Calculated properties

Within PBEsol+DMFT, LaCoZn3 (space group Pm-3m, No. 221) (pressure: 15 GPa) is found to have an electronic heat capacity coefficient γ of 13.960 mJ/(mol K²).

Co2HfSi2 (space group I4/mmm, No. 139) was studied in PBEsol+DMFT, where its electronic heat capacity coefficient γ equals 7.450 mJ/(mol K²).

TiVW (space group P4/nmm) was studied in PBEsol+DMFT, where its electronic heat capacity coefficient γ equals 12.387 mJ/(mol K²).

Within PBEsol+DMFT, TiC (space group Immm) (on the lattice of TiB) is found to have an electronic heat capacity coefficient γ of 0.692 mJ/(mol K²). When unstrained TiC (B1 (NaCl type), Fm-3m) is measured, the Sommerfeld coefficient is 0.51 mJ/(mol K²).

Within PBEsol+DMFT, ZrMoSi (space group Fmmm, No. 69) is found to have an electronic heat capacity coefficient γ of 5.016 mJ/(mol K²).

Within PBEsol+DMFT, Ti5O2 (space group C2/c, No. 15) is found to have an electronic heat capacity coefficient γ of 9.058 mJ/(mol K²).

Within PBEsol+DMFT, TiCo2CuAl2 (space group Amm2, No. 38) is found to have an electronic heat capacity coefficient γ of 8.442 mJ/(mol K²).

niobium phosphide (NbP) (space group Cmcm, No. 63) was studied in PBEsol+DMFT, where its electronic heat capacity coefficient γ equals 2.580 mJ/(mol K²). When NbP (I41md) is measured, the Sommerfeld coefficient is 0.15 mJ/(mol K²) (below 10 K, from the heat capacity, on a single crystal).

Ti2NbSiGe5 (space group C2, No. 5) was studied in PBEsol+DMFT, where its electronic heat capacity coefficient γ equals 7.596 mJ/(mol K²).

Within PBEsol+DMFT, ScMo2B6 (space group P6/mmm, No. 191) is found to have an electronic heat capacity coefficient γ of 12.879 mJ/(mol K²).

Within PBEsol+DMFT, Co2Ga2Se5 (space group P-3m1) (on the lattice of Mn2Ga2Se5) is found to have an electronic heat capacity coefficient γ of 46.188 mJ/(mol K²).

Within PBEsol+DMFT, Ti3AlN (space group R-3m, No. 166) is found to have an electronic heat capacity coefficient γ of 12.125 mJ/(mol K²).

TaFe4Au (space group F-43m, No. 216) was studied in PBEsol+DMFT, where its electronic heat capacity coefficient γ equals 110.52 mJ/(mol K²).

LaLuCo2Si2 (space group Imma, No. 74) was studied in PBEsol+DMFT, where its electronic heat capacity coefficient γ equals 7.122 mJ/(mol K²).

TaMn4Au (space group F-43m) was studied in PBEsol+DMFT, where its electronic heat capacity coefficient γ equals 53.808 mJ/(mol K²).

Within PBEsol+DMFT, CaMgTi4O8 (space group Amm2, No. 38) is found to have an electronic heat capacity coefficient γ of 25.24 mJ/(mol K²).

Ir2Cu2S5O (space group P1, No. 1) was studied in PBEsol+DMFT, where its electronic heat capacity coefficient γ equals 5.25 mJ/(mol K²).

Within PBEsol+DMFT, TaRuCoAl (space group Pmmm, No. 47) is found to have an electronic heat capacity coefficient γ of 14.384 mJ/(mol K²).

Within PBEsol+DMFT, BaMnRhP2 (space group I-4m2, No. 119) is found to have an electronic heat capacity coefficient γ of 9.305 mJ/(mol K²).

Sc2PdAuGa4 (space group Amm2) was studied in PBEsol+DMFT, where its electronic heat capacity coefficient γ equals 4.896 mJ/(mol K²).

Within PBEsol+DMFT, TiMoC(11-20) surface (space group R3m, No. 160) (film thickness 6.0 Å) is found to have an electronic heat capacity coefficient γ of 7.638 mJ/(mol K²).

Within PBEsol+DMFT, ordered KHf0.5Ti0.5S2 (space group P2/m, No. 10) is found to have an electronic heat capacity coefficient γ of 10.944 mJ/(mol K²).

Cu3Au-type NbIr3 was studied in PBEsol+DMFT, where its electronic heat capacity coefficient γ equals 3.488 mJ/(mol K²).

RuRh2Pt6 (space group C2/m) was studied in PBEsol+DMFT, where its electronic heat capacity coefficient γ equals 42.201 mJ/(mol K²).

Ni3Cu2 (space group R-3m) was studied in PBEsol+DMFT, where its electronic heat capacity coefficient γ equals 62.85 mJ/(mol K²).

Within PBEsol+DMFT, CoPdNi2 (space group R3m, No. 160) (+1.2% (0001) biaxial strain) is found to have an electronic heat capacity coefficient γ of 88.12 mJ/(mol K²).

cobalt carbodiimide (CoCN2) (space group P6_3/mmc, No. 194) (-2% (0001) biaxial strain) was studied in PBEsol+DMFT, where its electronic heat capacity coefficient γ equals 4.940 mJ/(mol K²).

Within PBEsol+DMFT, NbAl (space group P63/mmc) is found to have an electronic heat capacity coefficient γ of 3.178 mJ/(mol K²).

Within PBEsol+DMFT, PdCuS2 (space group Pmna, No. 53) is found to have an electronic heat capacity coefficient γ of 2.588 mJ/(mol K²).

Within PBEsol+DMFT, NbCo2Zn (space group Fm-3m, No. 225) (-1.2% (001) biaxial strain) is found to have an electronic heat capacity coefficient γ of 15.856 mJ/(mol K²).

Within PBEsol+DMFT, YZrPd2Sb2 (space group P-3m1, No. 164) is found to have an electronic heat capacity coefficient γ of 6.702 mJ/(mol K²).

Y2NiPdAs2 (space group Pmc2_1, No. 26) was studied in PBEsol+DMFT, where its electronic heat capacity coefficient γ equals 2.772 mJ/(mol K²).